Measured properties

Na2BeSiO4 (Pca21, 64 atoms per cell, diffraction) | measured | volume of the unit cell 672.9 Å³, or 10.51 Å³ per atom
BS (rhombohedral r-BS, R-3m, hexagonal axes, Z = 6, hexagonal setting, powder X-ray diffraction) | measured | volume of the unit cell 165 Å³, or 13.75 Å³ per atom
Fe3C (Pnma, Z = 4, 260 K, diffraction) | measured | volume of the unit cell 155.1 Å³, or 9.69 Å³ per atom
YCu (Pm-3m, 2 atoms per cell) | measured | volume of the unit cell 42 Å³, or 21.00 Å³ per atom
Zn10SnB8Rh18 (P4/mbm, 74 atoms per cell, diffraction) | measured | volume of the unit cell 902.6 Å³, or 12.20 Å³ per atom
LiTa3O8 (C2/c, 48 atoms per cell, diffraction) | measured | volume of the unit cell 547.6 Å³, or 11.41 Å³ per atom
PdTi2 (C11b, I4/mmm, Z = 2) | measured | volume of the unit cell 96.28 Å³, or 16.05 Å³ per atom
SiH2CCl3 (P21/c, 28 atoms per cell, 205 K, diffraction) | measured | volume of the unit cell 552.5 Å³, or 19.73 Å³ per atom